According to DFT-r2SCAN, tetragonal SmPd4Ag4 [I4/mmm, no. 139] has a formation energy per atom of -0.34 eV atom⁻¹.
According to DFT-PBEsol, rhombohedral ordered Sc0.5In0.5N [R-3m, no. 166] has an average volume per atom of 11.9 Å³/atom.
According to DFT-r2SCAN, tetragonal CrRh2Zn [P4/mmm, no. 123] (remark: metallic, and in good metals electrons carry most of the heat) has a ratio of bulk to shear moduli (K/G) of 2.46, a P-wave velocity V_P of 5.56 km s⁻¹, a speed of sound (transverse waves) of 2.85 km s⁻¹, an average acoustic velocity of 3.20 km s⁻¹, a Debye temperature of 400 K and a minimum lattice contribution to the thermal conductivity of 1.1 W m⁻¹ K⁻¹.
According to DFT-r2SCAN, tetragonal VRh5Zn2 [I4/mmm, no. 139] has a density of states at the Fermi energy of 0.54 per eV per atom.
At the DFT-HSE06 level, Ir on Ga's site in amorphous InGaZnO4 (mean over sites) (remark: this method missed its lab check; a learned potential made the glass) shows a vertical (Franck–Condon) +2 → +1 transition level above the VBM of 2.17 eV, a vertical charge transition level below the CBM, charge +2 to +1 of 0.52 eV, a vertical (Franck–Condon) +1 → +2 transition level above the VBM of 0.34 eV, a vertical charge transition level below the CBM, charge +1 to +2 of 2.35 eV, a vertical (Franck–Condon) 0 → +1 transition level above the VBM of 1.16 eV and a vertical charge transition level below the CBM, charge 0 to +1 of 1.53 eV.
At the DFT-r2SCAN level, monoclinic Eu2YbNbO6 [P2_1/c, no. 14] shows a modulus of the Eu atomic spin moment with SO coupling of 6.50 Bohr magnetons, a modulus of the Yb atomic spin moment with SO coupling of 0.46 Bohr magnetons and a net spin magnetisation including spin-orbit coupling of 13.06 μB per formula unit.
At the DFT-r2SCAN level, BaPt3Ni2 [P6/mmm] shows a mean density of states in a window of roughly ±0.2 eV centred on E_F of 0.793 states/eV per atom.
At the r2SCAN+U level, Bi2CuIrO6 [P-1] shows a magnetization M of 0.01 μ_B/atom.
At the DFT-r2SCAN level, hexagonal Sm2OSeF2 [P6_3/m, no. 176] (calculated at 600 K) shows a lattice heat conductivity of 1.9 W m⁻¹ K⁻¹, a k_L (no isotope scattering) of 1.9 W m⁻¹ K⁻¹, a lattice thermal conductivity at a grain size of 100 nm of 1.6 W m⁻¹ K⁻¹, a phonon thermal diffusivity D_ph of 0.80 mm²/s, a ρc_v of 2.35 MJ/(m³ K) and a mode-heat-capacity-weighted average anharmonic linewidth as a percentage of frequency of 3.8.
At the DFT-r2SCAN level, orthorhombic Mg6Pd [Cmcm, no. 63] shows a plasma frequency ω_p of 5.59 eV, a root-mean-square Fermi velocity of 8.50 ×10⁵ m/s, a ρλ of 14.5 ×10⁻¹⁶ Ω m², an ω_p,min of 4.81 eV, a maximum Drude plasma frequency of 6.18 eV and a ρλ along the most favorable axis of 12.6 ×10⁻¹⁶ Ω m².
According to DFT-HSE06, monoclinic K2Zn3O4 [C2/c, no. 15] has a lattice contribution to the a-axis thermal conductivity at room temperature (HSE06 + BTE) of 2.01 W m⁻¹ K⁻¹, a lattice thermal conductivity along the b axis at room temperature from the Boltzmann transport equation with HSE06 of 2.11 W m⁻¹ K⁻¹, a κ_L,c (300 K, BTE, HSE06) of 3.34 W m⁻¹ K⁻¹, a phonon MFP at 50% of cumulative κ_L at room temperature from the HSE06 Boltzmann transport equation of 14.3 nm, a HSE06-BTE average κ_lat at room temperature with no isotope scattering of 2.50 W m⁻¹ K⁻¹ and a relative contribution of four-phonon processes to the scattering of heat-carrying modes at room temperature, from the Boltzmann transport equation with HSE06 of 9.3 %.
Measurements on unstrained Cu2CdSiS4 (Pmn21) find a band gap of 2.52 eV (powder, UV/Vis/NIR diffuse reflectance). At the DFT-PBEsol level, monoclinic Cu2CdSiS4 [Pc, no. 7] (at the lattice parameters of Cu2ZnSiS4) shows a calculated E_g (direct) of 1.496 eV.